First-principles data

an estimate of Ce³⁺'s light (r²SCAN+U ΔSCF and a learned potential's force constants, scaled to measurement) gives Lu2SCl4 (Pnna) an estimated energy of Ce³⁺'s 5d-4f emission of 3.05 eV.
an estimate of Ce³⁺'s light (r²SCAN+U ΔSCF and a learned potential's force constants, scaled to measurement) gives GaMgBaLiSiN4 (I-4) an estimated energy of Ce³⁺'s 5d-4f emission of 1.88 eV.